Calculated properties

formula & symmetry & case & functional & bulk modulus [GPa] & expt. \\
\hline
tetragonal GaN$_{2}$Y & P$\bar{4}$m2 & - & PET-MAD-S 1.6 (machine-learned potential) & 140 & - \\
cubic ordered Mg$_{0.25}$Zn$_{0.75}$Te & P$\bar{4}$3m & - & PET-OMAD-S (machine-learned potential) & 45 & - \\
rock salt strontium sulphide & - & - & PBEsol & 53 & bulk modulus = 58 GPa (powder) \\
cubic calcium boride & Pm$\bar{3}$m & - & PBEsol & 153 & bulk modulus = 170 GPa (powder, synchrotron XRD in a diamond anvil cell at room temperature) \\
tetragonal Al$_{3}$BN$_{2}$P$_{2}$ & P$\bar{4}$m2 & uniaxial strain ε = +0.8% along [001] & PBEsol & 150 & - \\
cubic molybdenum & Im$\bar{3}$m & - & PBEsol & 282 & bulk modulus = 264 GPa (bcc) \\
FeBeSi & P4/nmm & - & r2SCAN & 200 & - \\
trigonal Al$_{2}$GaP$_{2}$Sb & P3m1 & - & PBEsol & 69 & - \\
trigonal Ga$_{3}$Ni$_{2}$ & P$\bar{3}$m1 & - & r2SCAN & 144 & - \\
WFeC & Pnma & - & r2SCAN & 295 & - \\
tetragonal AlNiRhTi & P4mm & - & PBEsol & 188 & - \\
trigonal BiCa$_{2}$Cl & P3m1 & - & PBEsol & 28 & - \\
orthorhombic AlB$_{2}$P$_{3}$ & Imm2 & - & PBE & 125 & - \\
C40 niobium disilicide & - & - & PBE & 175 & bulk modulus = 191.5 GPa (single crystal, resonant ultrasound spectroscopy) \\
monoclinic F$_{20}$Mn$_{7}$Rb$_{6}$ & C2/m & - & r2SCAN+U & 63 & - \\
cubic BMgRh$_{3}$ & Pm$\bar{3}$m & - & r2SCAN & 195 & - \\
rhombohedral AgLi & R$\bar{3}$m & - & PBEsol & 50 & - \\
double perovskite barium magnesium tungstate & Fm$\bar{3}$m & - & PBEsol & 135 & bulk modulus = 137 GPa (powder, high-pressure equation of state) \\
hexagonal AlCu & P6$_{3}$/mmc & - & PBEsol & 123 & - \\
cubic Nb$_{4}$ReRu$_{3}$ & Im$\bar{3}$m & - & PBE & 243 & - \\
face-centered cubic palladium & - & at 8 GPa & PET-OMAD-S (machine-learned potential) & 230 & Pd (Fm-3m) at ambient pressure: bulk modulus = 176 GPa (polycrystal) \\
cubic Cl$_{8}$Li$_{6}$Mn & Fm$\bar{3}$m & - & PET-OMat-S (machine-learned potential) & 26 & - \\
rhombohedral EuS$_{2}$Tl & R$\bar{3}$m & - & r2SCAN & 42 & - \\
AcPtSb & P213 & - & r2SCAN+rVV10 & 82 & - \\
ZrSiO4 & I41/amd & - & PBEsol & 221 & bulk modulus = 229.3 GPa (single crystal, 295 K, Voigt-Reuss-Hill average of measured adiabatic elastic constants) \\
tetragonal MgO$_{2}$Sr & P4/mmm & - & PBEsol+D3(BJ) & 118 & - \\
perovskite HgMnO$_{3}$ & - & - & PBE & 179 & - \\
cubic CuY & Pm$\bar{3}$m & - & PBEsol & 80 & bulk modulus = 70.1 GPa (single crystal, from measured single-crystal elastic constants) \\
half-Heusler GaLiSi & - & - & r2SCAN & 65 & - \\
Gd2Mo2O7 & I41/a & - & r2SCAN+U & 194 & Gd2Mo2O7 (Fd-3m): bulk modulus = 151.8 GPa (powder, 295 K, synchrotron XRD in a diamond anvil cell) \\
orthorhombic NbPS & Immm & - & PBE & 139 & - \\
trigonal AuIrLi$_{2}$Zn$_{2}$ & P$\bar{3}$m1 & - & r2SCAN & 93 & - \\